Computed values

Y3Au2Al3 in P-62m
functional: r2SCAN
atomic volume: 22.4 Å³/atom

hexagonal La₂O₃, oxygen vacancy neighboring a zirconium-on-lanthanum substitution (VO–ZrLa)
functional: PBE0
binding energy of the complex (positive if bound) for Zr_La⁺ + V_O²⁺ ⇌ (Zr_La-V_O)³⁺: 0.59 eV
binding energy of the complex (positive if bound) for Zr_La⁺ + V_O⁺ ⇌ (Zr_La-V_O)²⁺: 0.23 eV
binding energy of the complex (positive if bound) for Zr_La⁺ + V_O⁰ ⇌ (Zr_La-V_O)⁺: 0.26 eV

beta-FeSi₂, carbon-on-silicon substitution (CSi), Wyckoff position 16g (0.13, 0.04, 0.73)
functional: r2SCAN with HSE06 band edges
zero-phonon line energy E_ZPL for capture of an electron by the defect with charge +1: 1.21 eV
Franck-Condon shift dFC for capture of an electron by a center of charge +1: 0.20 eV
avg. phonon energy (e⁻ capture at q = +1): 48 meV
emission maximum assuming radiative electron capture by a center of charge +1: 1.01 eV

monoclinic BaCu₂(AsO₄)₂ in P2₁/c, evaluated at temperature T = 300 K
functional: r2SCAN
κ_lat: 1.3 W/m-K
isotopically pure lattice thermal conductivity: 1.3 W/m-K
phonon thermal conductivity for a grain size of 100 nm: 1.2 W/m-K
lattice thermal diffusivity (D_lat): 0.59 mm²/s
volumetric heat capacity at constant volume: 2.23 MJ/(m³ K)
anharmonic phonon linewidth as a percentage of phonon frequency (weighted by heat capacity): 4.1

AgGaTe2 in I-42d
functional: r2SCAN
atomic volume: 30.6 Å³/atom
lab value: volume 29.51 Å³/atom (diffraction)

hexagonal TiTaAlC in P6₃mc
functional: r2SCAN
Ta quadrupolar coupling magnitude: 793 MHz
highest NQR transition frequency for Ta: 170 MHz
electric field gradient (EFG) Vzz at aluminum nuclei: -4.14 ×10²¹ V/m²
asymmetry parameter of the electric field gradient at Al: 0.00
Al quadrupolar coupling magnitude: 14.7 MHz
highest NQR transition frequency for Al: 4.40 MHz

Ru2GaSn in Fm-3m
functional: r2SCAN
orbital-resolved DOS at EF for Ru 4d (eV⁻¹ per Ru atom): 0.45
orbital-resolved DOS at EF for Ga 4s (eV⁻¹ per Ga atom): 0.026
orbital-resolved DOS at EF for Ga 4p (eV⁻¹ per Ga atom): 0.099
orbital-resolved DOS at EF for Sn 5s (eV⁻¹ per Sn atom): 0.022
orbital-resolved DOS at EF for Sn 5p (eV⁻¹ per Sn atom): 0.098

Y2Ir5InB2 in P4/mbm
functional: r2SCAN
electric field gradient (EFG) Vzz at boron nuclei: 0.37 ×10²¹ V/m²
asymmetry parameter of the electric field gradient at B: 0.86
B quadrupolar coupling magnitude: 0.362 MHz
highest NQR transition frequency for B: 0.202 MHz

trigonal Au₂Pt₇ in P-31m
functional: r2SCAN
ρ_calc: 20.63 g/cm^3
nearest-neighbor distance averaged over all atoms: 2.786 Å
cell parameter a: 4.851 Å
unit cell dimension c: 6.949 Å
average distance from the Au site to its 12 nearest neighbors: 2.821 Å

Bi2OSe2 in P4/nmm
functional: AMSET without the carriers' screening of phonons (r2SCAN's bands fitted to HSE06's, with spin-orbit coupling)
electron mobility at 600 K (AMSET): 93 cm² V⁻¹ s⁻¹
n-type PF_max at 600 K calculated with AMSET: 17.4 μW/(cm K²)
AMSET-predicted Seebeck coefficient α at 600 K for 10¹⁹ cm⁻³ electron doping: -282 uV/K
ZT at optimal n-type doping (T = 600 K, assumed κL): 0.71
AMSET-calculated n-type mobility at 600 K along the axis with the second-highest mobility: 140 cm² V⁻¹ s⁻¹
electron POP scattering rate at 600 K (undoped crystal): 126.7 per ps

double perovskite La₂MgPtO₆, oxygen self-interstitial (Oᵢ), at the chemical potential limit most favorable to the defect
functional: r2SCAN with HSE06 band edges
remark: further charges may be stable
energy of formation for net charge 0 with the electron chemical potential at the VBM: 2.88 eV
energy of formation for net charge -1 with the electron chemical potential at the VBM: 5.24 eV
energy of formation for net charge -2 with the electron chemical potential at the VBM: 7.25 eV

monoclinic FeIrBr₆ in C2, temperature: 300
functional: Boltzmann equation in r2SCAN+U+rVV10
remark: without scattering by spins
average lattice thermal conductivity at room temperature from the Boltzmann transport equation with r2SCAN+U: 2.88 W/m-K
smallest principal value of the lattice thermal conductivity tensor at room temperature from the Boltzmann transport equation with r²SCAN+U: 0.83 W/m-K
phonon thermal conductivity anisotropy factor at room temperature (most over least conductive direction, vdW-corrected r2SCAN+U): 4.78

Bi(0001) contact to 1L ZrNCl
functional: r2SCAN+rVV10 with HSE06 band edges
remark: this method failed a lab check: a barrier's change between two contacts, against spectra
barrier height ΦBn: 0.20 eV
barrier height ΦBp: 2.681 eV

tetragonal CaYMo₂O₈ in I-4
functional: r2SCAN+U
energy above hull (E_hull): 28 meV atom⁻¹
ρ_calc: 4.92 g/cm^3

hexagonal BN, two-dimensional crystal, number of layers: 1
functional: LDA
cleaving energy: 0.16 J m-2

monoclinic Cs₅Ac₂F₁₂ in C2/m
functional: r2SCAN
average Cs Bader charge: 0.92 e
average Ac Bader charge: 2.47 e
average F Bader charge: -0.80 e